{"formula": "Sr3Y2Ge3O12", "sg": "#230", "xc": "r2SCAN", "bulk over shear modulus": 2.01, "longitudinal sound speed [km/s]": 6.13, "transverse sound speed [km/s]": 3.36, "mean sound speed [km/s]": 3.74, "Debye temperature [K]": 461, "minimum lattice thermal conductivity [W/(m K)]": 1.2}
{"formula": "copper gallium fluoride CuGaF6", "sg": "#148", "xc": "r2SCAN", "bulk over shear modulus": 1.05, "longitudinal sound speed [km/s]": 5.07, "transverse sound speed [km/s]": 3.29, "mean sound speed [km/s]": 3.60, "Debye temperature [K]": 481, "minimum lattice thermal conductivity [W/(m K)]": 1.3}
{"formula": "scandium nickel arsenide Sc2NiAs", "sg": "#38", "xc": "r2SCAN", "remark": "metallic, and in good metals electrons carry most of the heat", "bulk over shear modulus": 1.68, "longitudinal sound speed [km/s]": 6.13, "transverse sound speed [km/s]": 3.53, "mean sound speed [km/s]": 3.92, "Debye temperature [K]": 449, "minimum lattice thermal conductivity [W/(m K)]": 1.1}
{"formula": "MgAgAl", "sg": "Imma", "xc": "r2SCAN", "remark": "metallic, and in good metals electrons carry most of the heat", "bulk over shear modulus": 1.74, "longitudinal sound speed [km/s]": 5.46, "transverse sound speed [km/s]": 3.11, "mean sound speed [km/s]": 3.46, "Debye temperature [K]": 392, "minimum lattice thermal conductivity [W/(m K)]": 0.94}
{"formula": "MgMnCrS4", "sg": "C2/c", "xc": "r2SCAN", "bulk over shear modulus": 2.77, "longitudinal sound speed [km/s]": 6.04, "transverse sound speed [km/s]": 2.98, "mean sound speed [km/s]": 3.35, "Debye temperature [K]": 373, "minimum lattice thermal conductivity [W/(m K)]": 0.94}
{"formula": "Ca-Y-Mg compound CaYMg2", "sg": "#123", "xc": "r2SCAN", "remark": "metallic, and in good metals electrons carry most of the heat", "bulk over shear modulus": 1.61, "longitudinal sound speed [km/s]": 5.01, "transverse sound speed [km/s]": 2.92, "mean sound speed [km/s]": 3.24, "Debye temperature [K]": 312, "minimum lattice thermal conductivity [W/(m K)]": 0.63}
{"formula": "uranium osmium carbide U2OsC2", "sg": "#139", "xc": "r2SCAN", "remark": "metallic, and in good metals electrons carry most of the heat", "bulk over shear modulus": 3.18, "longitudinal sound speed [km/s]": 4.22, "transverse sound speed [km/s]": 1.99, "mean sound speed [km/s]": 2.24, "Debye temperature [K]": 270, "minimum lattice thermal conductivity [W/(m K)]": 0.75}
{"formula": "LaAs2P", "sg": "Pm", "xc": "r2SCAN", "remark": "metallic, and in good metals electrons carry most of the heat", "bulk over shear modulus": 1.59, "longitudinal sound speed [km/s]": 4.66, "transverse sound speed [km/s]": 2.73, "mean sound speed [km/s]": 3.02, "Debye temperature [K]": 313, "minimum lattice thermal conductivity [W/(m K)]": 0.68}
{"formula": "BaAu2Zn5", "sg": "Immm", "xc": "r2SCAN", "remark": "metallic, and in good metals electrons carry most of the heat", "bulk over shear modulus": 3.13, "longitudinal sound speed [km/s]": 3.24, "transverse sound speed [km/s]": 1.53, "mean sound speed [km/s]": 1.73, "Debye temperature [K]": 189, "minimum lattice thermal conductivity [W/(m K)]": 0.48}
{"formula": "Ca8MgN4", "sg": "I4/m", "xc": "r2SCAN", "remark": "metallic, and in good metals electrons carry most of the heat", "bulk over shear modulus": 2.07, "longitudinal sound speed [km/s]": 5.93, "transverse sound speed [km/s]": 3.22, "mean sound speed [km/s]": 3.59, "Debye temperature [K]": 380, "minimum lattice thermal conductivity [W/(m K)]": 0.87}
{"formula": "antimony(III) telluride (Sb2Te3)", "sg": "#12", "experimental value": "Sb2Te3 (R-3m): longitudinal speed of sound = 2900 m/s (bulk reference value), transverse speed of sound = 1.75 km/s (polycrystal, 300 K, resonant ultrasound), mean speed of sound = 1.85 km/s (powder, 20 K, Debye average from the Debye level in nuclear inelastic scattering), Debye temperature = 160 K (approximate value)", "xc": "r2SCAN+rVV10", "bulk over shear modulus": 2.10, "longitudinal sound speed [km/s]": 2.39, "transverse sound speed [km/s]": 1.29, "mean sound speed [km/s]": 1.44, "Debye temperature [K]": 133, "minimum lattice thermal conductivity [W/(m K)]": 0.27}
{"formula": "copper tin telluride Cu2SnTe3", "sg": "#44", "xc": "r2SCAN+rVV10", "bulk over shear modulus": 2.34, "longitudinal sound speed [km/s]": 3.72, "transverse sound speed [km/s]": 1.94, "mean sound speed [km/s]": 2.17, "Debye temperature [K]": 212, "minimum lattice thermal conductivity [W/(m K)]": 0.46}
{"formula": "magnesium aluminum selenide MgAl2Se4", "sg": "#166", "xc": "r2SCAN+rVV10", "bulk over shear modulus": 1.83, "longitudinal sound speed [km/s]": 4.04, "transverse sound speed [km/s]": 2.27, "mean sound speed [km/s]": 2.53, "Debye temperature [K]": 261, "minimum lattice thermal conductivity [W/(m K)]": 0.57}
{"formula": "Zr6C2ON3", "sg": "#12", "xc": "r2SCAN", "remark": "metallic, and in good metals electrons carry most of the heat", "bulk over shear modulus": 1.52, "longitudinal sound speed [km/s]": 7.95, "transverse sound speed [km/s]": 4.71, "mean sound speed [km/s]": 5.21, "Debye temperature [K]": 670, "minimum lattice thermal conductivity [W/(m K)]": 1.8}
{"formula": "Ba12P5N2", "sg": "#12", "xc": "r2SCAN+rVV10", "bulk over shear modulus": 3.47, "longitudinal sound speed [km/s]": 3.15, "transverse sound speed [km/s]": 1.44, "mean sound speed [km/s]": 1.62, "Debye temperature [K]": 145, "minimum lattice thermal conductivity [W/(m K)]": 0.30}
{"formula": "yttria (Y2O3)", "sg": "#167", "experimental value": "Y2O3 (Ia-3): longitudinal speed of sound = 6.876 km/s (polycrystal, 99.99% dense, ultrasonic pulse-echo), transverse speed of sound = 3.67 km/s (polycrystal, 99.99% dense, ultrasonic pulse-echo); Y2O3 (cubic, Ia-3): Debye temperature = 465 K (single crystal)", "xc": "r2SCAN", "bulk over shear modulus": 2.22, "longitudinal sound speed [km/s]": 6.78, "transverse sound speed [km/s]": 3.60, "mean sound speed [km/s]": 4.02, "Debye temperature [K]": 490, "minimum lattice thermal conductivity [W/(m K)]": 1.3}
{"formula": "BaAg2BS4", "sg": "#121", "xc": "r2SCAN", "remark": "metallic, and in good metals electrons carry most of the heat", "bulk over shear modulus": 2.50, "longitudinal sound speed [km/s]": 4.42, "transverse sound speed [km/s]": 2.26, "mean sound speed [km/s]": 2.53, "Debye temperature [K]": 275, "minimum lattice thermal conductivity [W/(m K)]": 0.66}
{"formula": "rhodium telluride Rh3Te2", "sg": "#63", "xc": "r2SCAN", "remark": "metallic, and in good metals electrons carry most of the heat", "bulk over shear modulus": 2.89, "longitudinal sound speed [km/s]": 4.77, "transverse sound speed [km/s]": 2.32, "mean sound speed [km/s]": 2.61, "Debye temperature [K]": 296, "minimum lattice thermal conductivity [W/(m K)]": 0.76}
{"formula": "silver zirconium sulfide AgZr2S4", "sg": "#227", "xc": "r2SCAN", "remark": "metallic, and in good metals electrons carry most of the heat", "bulk over shear modulus": 4.03, "longitudinal sound speed [km/s]": 4.91, "transverse sound speed [km/s]": 2.12, "mean sound speed [km/s]": 2.40, "Debye temperature [K]": 255, "minimum lattice thermal conductivity [W/(m K)]": 0.65}
{"formula": "Ti-Co-Ga compound Ti2CoGa", "sg": "#123", "xc": "r2SCAN", "remark": "metallic, and in good metals electrons carry most of the heat", "bulk over shear modulus": 2.07, "longitudinal sound speed [km/s]": 6.08, "transverse sound speed [km/s]": 3.30, "mean sound speed [km/s]": 3.68, "Debye temperature [K]": 449, "minimum lattice thermal conductivity [W/(m K)]": 1.2}
{"formula": "Y-Ga compound Y5Ga6", "sg": "#65", "xc": "r2SCAN", "remark": "metallic, and in good metals electrons carry most of the heat", "bulk over shear modulus": 1.44, "longitudinal sound speed [km/s]": 5.04, "transverse sound speed [km/s]": 3.02, "mean sound speed [km/s]": 3.34, "Debye temperature [K]": 349, "minimum lattice thermal conductivity [W/(m K)]": 0.76}
{"formula": "Ca-Ni-Au-Ga compound Ca2NiAu3Ga4", "sg": "#115", "xc": "r2SCAN", "remark": "metallic, and in good metals electrons carry most of the heat", "bulk over shear modulus": 3.87, "longitudinal sound speed [km/s]": 3.68, "transverse sound speed [km/s]": 1.61, "mean sound speed [km/s]": 1.82, "Debye temperature [K]": 202, "minimum lattice thermal conductivity [W/(m K)]": 0.53}
{"formula": "Mg-Ni-Pt compound Mg6NiPt5", "sg": "#65", "xc": "r2SCAN", "remark": "metallic, and in good metals electrons carry most of the heat", "bulk over shear modulus": 2.08, "longitudinal sound speed [km/s]": 4.46, "transverse sound speed [km/s]": 2.41, "mean sound speed [km/s]": 2.69, "Debye temperature [K]": 323, "minimum lattice thermal conductivity [W/(m K)]": 0.84}
{"formula": "Hf4SiC2Sb", "sg": "P-6m2", "xc": "r2SCAN", "remark": "metallic, and in good metals electrons carry most of the heat", "bulk over shear modulus": 1.97, "longitudinal sound speed [km/s]": 4.89, "transverse sound speed [km/s]": 2.69, "mean sound speed [km/s]": 3.00, "Debye temperature [K]": 352, "minimum lattice thermal conductivity [W/(m K)]": 0.89}
{"formula": "wurtzite-derived Mg2SbN3", "xc": "r2SCAN", "bulk over shear modulus": 1.93, "longitudinal sound speed [km/s]": 6.96, "transverse sound speed [km/s]": 3.85, "mean sound speed [km/s]": 4.29, "Debye temperature [K]": 537, "minimum lattice thermal conductivity [W/(m K)]": 1.4}
{"formula": "magnesium hexafluoroarsenate (Mg(AsF6)2)", "sg": "#2", "xc": "r2SCAN+rVV10", "bulk over shear modulus": 1.31, "longitudinal sound speed [km/s]": 3.77, "transverse sound speed [km/s]": 2.32, "mean sound speed [km/s]": 2.56, "Debye temperature [K]": 335, "minimum lattice thermal conductivity [W/(m K)]": 0.91}
{"formula": "AgPt2S3", "sg": "P-3m1", "xc": "r2SCAN", "bulk over shear modulus": 2.90, "longitudinal sound speed [km/s]": 3.42, "transverse sound speed [km/s]": 1.66, "mean sound speed [km/s]": 1.87, "Debye temperature [K]": 209, "minimum lattice thermal conductivity [W/(m K)]": 0.53}
{"formula": "hafnium nickel silicide HfNi2Si3", "sg": "#139", "xc": "r2SCAN", "remark": "metallic, and in good metals electrons carry most of the heat", "bulk over shear modulus": 1.72, "longitudinal sound speed [km/s]": 6.43, "transverse sound speed [km/s]": 3.68, "mean sound speed [km/s]": 4.09, "Debye temperature [K]": 508, "minimum lattice thermal conductivity [W/(m K)]": 1.3}
{"formula": "hafnium nickel germanide HfNi5Ge", "sg": "#123", "xc": "r2SCAN", "remark": "metallic, and in good metals electrons carry most of the heat", "bulk over shear modulus": 2.62, "longitudinal sound speed [km/s]": 5.23, "transverse sound speed [km/s]": 2.63, "mean sound speed [km/s]": 2.95, "Debye temperature [K]": 375, "minimum lattice thermal conductivity [W/(m K)]": 1.1}
{"formula": "Y-Rh-Zn compound Y8RhZn2", "sg": "#12", "xc": "r2SCAN", "remark": "metallic, and in good metals electrons carry most of the heat", "bulk over shear modulus": 2.73, "longitudinal sound speed [km/s]": 3.86, "transverse sound speed [km/s]": 1.91, "mean sound speed [km/s]": 2.15, "Debye temperature [K]": 214, "minimum lattice thermal conductivity [W/(m K)]": 0.48}
{"formula": "Ca2Ni6GeC", "sg": "R-3m", "xc": "r2SCAN", "remark": "metallic, and in good metals electrons carry most of the heat", "bulk over shear modulus": 2.34, "longitudinal sound speed [km/s]": 5.79, "transverse sound speed [km/s]": 3.02, "mean sound speed [km/s]": 3.38, "Debye temperature [K]": 419, "minimum lattice thermal conductivity [W/(m K)]": 1.1}
{"formula": "HgGeTe", "sg": "#156", "xc": "r2SCAN+rVV10", "remark": "metallic, and in good metals electrons carry most of the heat", "bulk over shear modulus": 1.80, "longitudinal sound speed [km/s]": 2.25, "transverse sound speed [km/s]": 1.27, "mean sound speed [km/s]": 1.41, "Debye temperature [K]": 140, "minimum lattice thermal conductivity [W/(m K)]": 0.30}